First-principles data

compound	space group	case	method	remark	result	experimental value
Mg2ZrPd2	Cmmm	-	DFT (r2SCAN)	-	resistivity × MFP, worst axis 11.5 ×10⁻¹⁶ Ω m²	-
Zr₂Pt₂GeSn	R3m	-	MN15	-	calculated direct gap E_g,dir 2.960 eV	-
C₈H₁₃NO₆	P2₁	-	r2SCAN+rVV10 shifted to the HSE06 gap	-	refractive index at 589 nm at 15° to the c axis 1.61; index of refraction at 21° to the a-axis for a wavelength of 589 nm 1.65; index of refraction for b-polarized light (589 nm) 1.68	-
Zr₃NiBi	P2₁/m	-	DFT (r2SCAN)	-	reflectivity (450 nm) 45 %; reflectivity (550 nm) 47 %; reflectivity (633 nm) 48 %; reflectivity (650 nm) 48 %	-
CsVSbI₆	P312	-	r2SCAN+U+rVV10	-	average volume per atom 46.9 Å^3/atom	-
BaAgPb₆	P4/mmm	-	optB88-vdW	-	calculated energy gap 0.00 eV	-
LiSr₄Mo₃O₁₂	Im3̄m	-	r2SCAN+U	-	formation energy -2.65 eV/atom	-
(SF₃)(BF₄)	P3	-	r2SCAN+rVV10	-	calculated energy gap 6.20 eV	-
C₁₄H₂₂Cl₂Cu₂N₄O₂	P1̄	pressurized to 4 GPa	r2SCAN+D3(BJ)	-	length of lattice vector a 3.699 Å; lattice parameter b 8.060 Å; unit cell dimension c 12.42 Å; ρ 2.190 g/cm³; average nearest-neighbour interatomic distance 1.227 Å; d_min(N–first shell) 1.339 Å	-
ordered Sr₁.₅Ca₀.₅Sb	Immm	-	r2SCAN+rVV10	-	resistivity × MFP, worst axis 992 ×10⁻¹⁶ Ω m²	-
ordered PdIn₀.₅Ga₀.₅	P6₃/mmc	-	DFT (r2SCAN)	-	ε′(633 nm) -1.6; imaginary relative permittivity (2nk) at 633 nm 16	-
post-perovskite CaIrO₃	-	-	DFT (r2SCAN)	-	reflectivity (450 nm) 25 %; reflectivity (550 nm) 18 %; reflectivity (633 nm) 15 %; reflectivity (650 nm) 14 %	-
C₁₀H₇N₃	P1̄	-	r2SCAN+rVV10	-	E above hull 245 meV/atom; cohesive energy (E_coh) 5.32 eV/atom; ρ 1.44 g/cm³	-
LuGe2	Cmcm	-	DFT (r2SCAN)	-	bulk modulus 81 GPa	-
Bi₂AuPuO₈	P1̄	-	DFT (r2SCAN)	-	formation energy -1.46 eV/atom	-
La₃YMg₄	P4/mmm	-	DFT (r2SCAN)	-	density of states at the Fermi level 0.85 per eV per atom	-
Mn₃Sn	P6₃/mmc	-	DFT (r2SCAN)	-	shear modulus (isotropic average) 42.6 GPa; E_iso 106 GPa; orientation-averaged Poisson's ratio 0.243; single-crystal elastic constant C11 118 GPa; single-crystal elastic constant C12 36.5 GPa; single-crystal elastic constant C13 41.1 GPa	C13 = 18.1 GPa (hexagonal kagome, antiferromagnetic, single crystal, 300 K, resonant ultrasound spectroscopy)
ZnAlBO4	I-4	at 8 GPa	DFT-PBEsol	-	lowest optical phonon frequency at Γ (imaginary shown as negative) 191.9 cm^-1; mean clamped-ion dielectric constant 3.180; long-wavelength refractive index n_∞ averaged over polarisation directions 1.783; refractive index difference n_e − n_o -0.003	-
C₉H₄Cl₃IO	P1̄	pressurized to 6 GPa	r2SCAN+D3(BJ)-ATM	-	calculated energy gap 3.18 eV	-
SrMgCu₂Ga₂	P3̄m1	-	DFT (r2SCAN)	-	resistivity × MFP, worst axis 83.7 ×10⁻¹⁶ Ω m²	-
Li₂EuSiSe₄	I4̄2m	151Eu nuclear gamma resonance (NGR) spectrum	DFT (r2SCAN)	-	chemical isomer shift of europium with respect to EuF₃ -13.9 mm/s; Eu quadrupole coupling constant -3.64 mm/s; main component V_zz of the EFG tensor at Eu -2.89 ×10²¹ V/m²; asymmetry parameter of the electric field gradient at Eu 0.00	-
Cu2InAlSe2S2	P1	-	DFT (r2SCAN)	signs depend on the cell's orientation	piezoelectric charge constant (d21) -0.9 pC/N; piezoelectric charge constant (d22) -0.4 pC/N; piezoelectric charge constant (d23) 0.7 pC/N; piezoelectric charge constant (d24) 0.3 pC/N; piezoelectric charge constant (d25) -3.6 pC/N; piezoelectric charge constant (d26) 0.7 pC/N	-
La3Zn4Al2	C2/m	-	DFT (r2SCAN)	-	saturation magnetisation μ_0M_s 0.074 T; degree of spin polarisation at the Fermi energy 45 %	-
RbLiMoO₄	P31c	-	RS-DDH	-	calculated energy gap 8.04 eV	-